| compound | space group | case | theory | remark | calculated band-gap energy [eV] | experiment |
|---|---|---|---|---|---|---|
| KCeCu2F8 | I422 | - | r²SCAN+U | - | 0.08 | - |
| La-Ru-Zn compound LaRu₂Zn₃ | P6/mmm | - | PBEsol+SOC | - | 0.00 | - |
| hafnium tin selenide HfSn₄Se₁₀ | P3̄m1 | - | r²SCAN+D3(BJ) | - | 0.84 | - |
| SnₓSi₁₋ₓO₂ (x = 0.738) | P4₂/mnm | configurationally random alloy | DFT-HSE06 | - | 3.19 | - |
| Zr₂As₂TeSe | Imm2 | - | DFT-HSE06 | - | 0.00 | - |
| NbMoSeTe₃ | P6̄m2 | uniaxial [11̄00] strain of -2.25% | DFT-HSE06 | - | 0.00 | - |
| Mn-Ru-Ni-Al compound MnRuNi₂Al₄ | P4/mmm | - | PBEsol+SOC | - | 0.00 | - |
| Ta-Ir-Co-Al compound TaIrCoAl | R3m | - | HISS | - | 1.31 | - |
| Y2WO6 | P2/c | - | DFT-HSE06 | - | 4.94 | - |
| francium platinum sulfide Fr₂PtS₂ | Immm | - | DFT-HSE06 | - | 2.26 | - |
| silver copper aluminum oxide AgCuAl₂O₄ | P6̄m2 | - | DFT-HSE06 | - | 2.34 | - |
| α-Cd₃P₂ | - | - | DFT-HSE06 | - | 0.66 | band gap = 0.5 eV (bulk) |
| niobium zirconium nitride NbZrN | P4/nmm | - | HSE12+SOC | - | 0.00 | - |
| gallium tin selenide Ga₄SnSe₇ | Pc | - | HSE06+D3 | D3 may have made this false | 2.76 | band gap = 2.55 eV (monoclinic, single crystal) |
| CdZnSSe | Pmm2 | +2.4% (001) biaxial strain, out-of-plane dimension fixed | DFT-HSE06 | - | 1.90 | Cd0.5Zn0.5S0.5Se0.5 (wurtzite, P63mc): band gap = 2.45 eV (film, 300 K, optical transmission) |
| alpha-LiAlO₂ | R3̄m | - | DFT-HSE06 | - | 8.42 | - |